| Formula | Space group | System | Theory | Remark | Result | lab value |
|---|---|---|---|---|---|---|
| Ag4Cu3 | C2/m | - | SCAN+rVV10 | doubtful: it includes the strain energy of another functional's geometry | E_form 0.08 eV/atom | - |
| fcc CoH | - | - | OFR2 | - | net spin moment 0.60 Bohr magnetons per atom | - |
| BeHgZn2Se4 | R3m | - | PBEsol | without LO-TO splitting | ω_max(Γ) 515 cm⁻¹ | - |
| Y5IrIn4 | P4/mmm | - | r2SCAN | - | atomic volume 25.2 A^3/atom | - |
| YIn/AlGaN2(10-10) interface | - | - | r2SCAN | - | γ_int 0.11 J/m² | - |
| CaSnN2 | R-3m | - | r²SCAN+rVV10 | - | B0 162 GPa | - |
| C20H14MnO10 | P-1 | - | r²SCAN+rVV10 | - | atomic volume 9.3 A^3/atom | volume = 9.92 Å³/atom (293 K, diffraction) |
| W5As4 | I4/m | - | r2SCAN | - | shortest W–As bond length 2.49 angstrom; W–W nearest-neighbor distance 2.79 angstrom | - |
| Ca2Ge7O16 | P-4b2 | CB electrons | r²SCAN + SOC | - | thermopower at 600 K for a doping level of 1e+18 cm⁻³ -462 μV K⁻¹; thermopower at 600 K for a doping level of 1e+19 cm⁻³ -267 μV K⁻¹; thermopower at 600 K for a doping level of 1e+20 cm⁻³ -105 μV K⁻¹ | - |
| K2Ni3S4 | Fddd | - | r²SCAN + SOC | The undoped crystal's own electrons and holes change the coefficient by 10 μV/K or more up to 10¹⁸ per cm³ at 600 K and up to 10¹⁹ at 900 K, and the second set's often at heavier doping and lower temperature too. Those values, of which some even have their sign reversed, hang on the gap, and on giving electrons and holes the same relaxation time. r2SCAN usually makes a gap too narrow. HSE06 gives these bands a gap of 2.20 eV | Sa (undoped, 600 K) -138 μV K⁻¹; Sa (undoped, 900 K) -196 μV K⁻¹; undoped b-axis Seebeck coefficient at 600 K -288 μV K⁻¹; undoped b-axis Seebeck coefficient at 900 K -261 μV K⁻¹; thermopower S (undoped, c direction, 600 K) -961 μV K⁻¹ | - |
| SrBi3 | Pm-3m | - | r²SCAN+rVV10 | - | plasma energy 6.78 eV; rms electron group velocity at EF 11.6 ×10⁵ m/s; ρ0 × λ 12.9 ×10⁻¹⁶ Ω m² | - |
| hexagonal diamond Si | - | - | r2SCAN | - | B/G ratio 1.43; speed of sound (longitudinal) 8.99 km/s; shear-wave speed cs 5.41 km/s; mean sound velocity vm 5.98 km/s; characteristic Debye temperature Θ 655 K; lower limit of lattice thermal conductivity 1.5 W/(m·K) | Si (Fd-3m): longitudinal speed of sound = 8.47 km/s, transverse speed of sound = 5.5 km/s, Debye temperature = 630 K (approximate value) |